r2SCAN+rVV10 gives C4H8Br2CuN2O4 [C2/c] an n-type DOS effective mass of 10 m0, an electron effective density of states (Nc) at room temperature of 8e+20 cm⁻³, an energy of the next same-spin conduction band above the lowest conduction band of 0.00 eV, a hole effective mass of 11 m0, a mdh* of 11 m0 and an effective DOS Nv (T = 300 K) of 8.7e+20 cm⁻³.
BEEF-vdW gives LaScGa2 [P4/mmm] a volume per atom of 22.9 Å³ per atom.
r2SCAN + spin-orbit coupling predicts that p-type conduction in chalcopyrite cadmium germanium diarsenide (remark: The undoped crystal's own electrons and holes change the coefficient by 10 μV/K or more up to 10¹⁹ per cm³ at 600 K and up to 10¹⁹ at 900 K, and the second set's often at heavier doping and lower temperature too. Those values, of which some even have their sign reversed, hang on the gap, and on giving electrons and holes the same relaxation time. r2SCAN usually makes a gap too narrow. HSE06 gives these bands a gap of 0.52 eV) has a thermopower at 600 K for a doping level of 1e+18 cm⁻³ of 17 μV K⁻¹, a thermopower at 600 K for a doping level of 1e+19 cm⁻³ of 280 μV K⁻¹, a thermopower at 600 K for a doping level of 1e+20 cm⁻³ of 165 μV K⁻¹ and a thermopower at 600 K for a doping level of 1e+21 cm⁻³ of 75 μV K⁻¹.
DFT-r2SCAN predicts that Ba2AgGa [P4/mmm] has a mean Bader charge on barium atoms of 1.11 e, a mean Bader charge on silver atoms of -1.01 e and a mean Bader charge on gallium atoms of -1.21 e.
DFT-r2SCAN predicts that Ca6Ni2Au [Immm] has a formation energy of -0.20 eV per atom.
DFT-r2SCAN predicts that LaYIr2P2O2 [P4mm] has an ε1 at 633 nm of 7.7 and an imaginary permittivity ε″ at 633 nm of 5.5.
HISS predicts that ZnN6 [C2] has a K0 of 16 GPa.
DFT-r2SCAN predicts that PdAlO2 [R-3m] has a lowest plasma energy Ep over electric-field directions of 1.07 eV, an ωp,mid/ωp,max (principal values) of 1, a total solar absorptance of a smooth, flat surface of 58 %, a T_vis (daylight, 10 nm thick film) of 70 %, a −Re(ε)/Im(ε) at a wavelength of 633 nm of 0.00 and a R(633 nm) of 34 %.
DD-r2SCANH with spin-orbit coupling gives Zn5BeGa2Al10O24 [C2] a calculated Eg of 7.62 eV.
DFT-r2SCAN predicts that Y6Mg23S [Fm-3m] has a reflectivity for light of wavelength 450 nm of 71 %, a reflectivity for light of wavelength 550 nm of 67 %, a reflectivity for light of wavelength 633 nm of 67 % and a reflectivity for light of wavelength 650 nm of 68 %.
DFT-r2SCAN predicts that a (10-10)-oriented surface of Sr3WN3 [P6_3/m] has a workfunction of 2.54 eV.
r2SCAN+rVV10 with HSE06 band edges gives O1-nickel(IV) oxide a Fermi-level limit for hole doping measured upward from the top of the valence band of 1.28 eV and a depth of the n-type pinning level below EC of -1.13 eV.
DFT-PBEsol predicts that Ti3VAl2N2 [P3m1] has a resistivity ρ at 300 K of 28.2 μΩ cm.
r2SCAN+rVV10 predicts that C10H11BrO [P2_1] has an O-site Vzz of -17.0 ×10²¹ V/m², a ηQ(O) of 0.89, a magnitude of CQ(O) of 10.6 MHz, a highest pure quadrupole resonance frequency of oxygen of 2.84 MHz, a Br-site Vzz of 67.8 ×10²¹ V/m² and a ηQ(Br) of 0.06.
M06-SX predicts that Ag4SeF2 [P2/m] has a calculated Eg of 0.00 eV.
DFT-r2SCAN predicts that Ca2Co5C4 [Fmmm] has an ε1 at 633 nm of 5.9 and an imaginary permittivity ε″ at 633 nm of 19.
r2SCAN with HSE06 band edges predicts that V on Ti's site in TiGeO4 [Cmmm] has a number of unpaired electrons in the +1 charge state of 0.00, a number of unpaired electrons in the 0 charge state of 1 and a number of unpaired electrons in the -1 charge state of 2.
DFT-r2SCAN gives HfZr2Ni9 [P4/mmm] an elastic constant C11 of 280 GPa, an elastic constant C12 of 145 GPa, an elastic constant C13 of 145 GPa, an elastic constant C33 of 279 GPa, an elastic constant C44 of 88.1 GPa and an elastic constant C66 of 88.4 GPa.
LDA+SOC predicts that MnGaGe [P4/nmm] (uniaxial ε_[100] = -2.4%, ε⊥ = 0) has a calculated Eg of 0.00 eV.
DFT-r2SCAN predicts that Ca2AlTaO6 [P2_1/c] (at T = 600 K) has a κph of 3.6 W/m·K, a monoisotopic lattice thermal conductivity of 3.6 W/m·K, a κL at 100 nm grain size of 3.0 W/m·K, a lattice thermal diffusivity (D_lat) of 1.0 mm²/s, a CV per unit volume of 3.45 MJ/(m³ K) and a heat-capacity-weighted relative anharmonic linewidth (% of phonon frequency) of 4.3.
r2SCAN+rVV10 predicts that TlAgCd2Cl8 [P2/m] has an electron effective mass of 0.66 m0.
DFT-HSE06 predicts that K3Ti2Br9 [P2_1] has a calculated Eg of 2.57 eV.
DFT-r2SCAN predicts that Rb3NpO4 [P2/c] has a volume magnetization μ0M of 0.15 T.
r2SCAN+rVV10 gives Sr5SnTe6 [C2/m] an elastic constant C46 of 12.6 GPa.
r2SCAN+U gives CoCrZrO5 [P2_1/c] a largest local moment of 2.51 μB, a volume magnetization μ0M of 0.00 T and an energy by which FM order is favored over the best competing order of -7 meV per magnetic atom.
DFT (LDA) gives Mg3Al2O6 [R3m] an electron effective mass of 0.34 m0.
DFT-r2SCAN predicts that Y3Zn7Ga4 [C2/m] has a modulus of elasticity in shear of 57.3 GPa, an elastic modulus of 141 GPa, a Poisson's ratio of 0.23, a ρ of 6.72 g/cc, a bulk modulus (K) of 85.7 GPa and an elastic anisotropy index Aᵁ of 0.68.
DFT-r2SCAN gives the (101) surface of Gd2S3-type Y2O3 [Pnma] (ending in Y over O, from the bulk band edges) a surface ionization potential of 4.71 eV.
DFT-r2SCAN gives Ba4Pd3Pt [Pmm2] a reflectivity for light of wavelength 450 nm of 40 %, a reflectivity for light of wavelength 550 nm of 43 %, a reflectivity for light of wavelength 633 nm of 41 % and a reflectivity for light of wavelength 650 nm of 41 %.
In the lab, Na2In2GeSe6 (Cc) shows a band gap of 2.47 eV (powder, UV-vis-NIR diffuse reflectance). HSEsol predicts that Na2In2GeSe6 [Cc] has a calculated Eg of 2.41 eV.
DFT-r2SCAN gives BaSr3Au [Pm-3m] a perceptual lightness L* of 82, an a* value of -5, a color parameter b* of 10 and a CIELAB chroma of 12.
DFT-HSE06 gives Zn3BeO4 [Pmn2_1] a calculated Eg of 3.49 eV.